DFT results

compound; symmetry; case; experiment; functional; result
CuRh₃La₂As₄; P4̄m2; -; -; r2SCAN meta-GGA; resistivity times mean free path along worst axis 54.5 ×10⁻¹⁶ Ω m²
C₄N₅S₃; P1̄; under biaxial strain of +2% in the (100) plane; -; sX-LDA; calculated band gap 0.00 eV
stannite HgCu₂GeS₄; I4̄2m; -; -; r2SCAN meta-GGA; "percent change of axes for 1 percent of volume (a) 0.31; percent change of axes for 1 percent of volume (c) 0.39"
TiCaP₂O₈; C2/m; -; -; HSE06 hybrid DFT; calculated smallest direct gap 4.151 eV
La6IrS5; C2/m; -; -; r2SCAN+rVV10; "states at the Fermi level per eV per atom of its element (La 5d) 0.93; states at the Fermi level per eV per atom of its element (La 4f) 0.098; states at the Fermi level per eV per atom of its element (Ir 5d) 0.15; states at the Fermi level per eV per atom of its element (S 3p) 0.056"
LiGeSe2; P-1; S on Se's site, site 2i at 0.24 0.02 0.75, in the growth that favours it most; -; r2SCAN with HSE06 band edges; formation energy with Fermi level in mid gap 0.12 eV
Hf₃Ba₂O₈; C2/m; p-type transport; -; HSE06+SOC; "Seebeck coefficient at 900 K (doping 1e+18 per cm³) 846 μV/K; Seebeck coefficient at 900 K (doping 1e+19 per cm³) 648 μV/K; Seebeck coefficient at 900 K (doping 1e+20 per cm³) 449 μV/K; Seebeck coefficient at 900 K (doping 1e+21 per cm³) 250 μV/K"
hcp Co; P6₃/mmc; -; volume 11.08 Å³/atom (diffraction); r2SCAN meta-GGA; volume 10.6 Å³/atom
Ga₃PdRu₂Sc₃; P6̄2m; -; -; r2SCAN meta-GGA; "states at the Fermi level per eV per atom of its element (Sc 3d) 0.66; states at the Fermi level per eV per atom of its element (Ru 4d) 0.67; states at the Fermi level per eV per atom of its element (Pd 4d) 0.16; states at the Fermi level per eV per atom of its element (Ga 4s) 0.037; states at the Fermi level per eV per atom of its element (Ga 4p) 0.54"
IrSr₂; Fm3̄m; -; -; r2SCAN meta-GGA; "plasma frequency 3.37 eV; rms Fermi velocity 3.60 ×10⁵ m/s; resistivity times mean free path 16.4 ×10⁻¹⁶ Ω m²"
ScBiO₄; P4̄2₁m; -; -; r2SCAN meta-GGA; formation energy -2.12 eV/atom
SnBePAs; Cc; -; -; DFT (PBEsol); lowest optical phonon at the zone centre (negative if imaginary) 84.82 cm⁻¹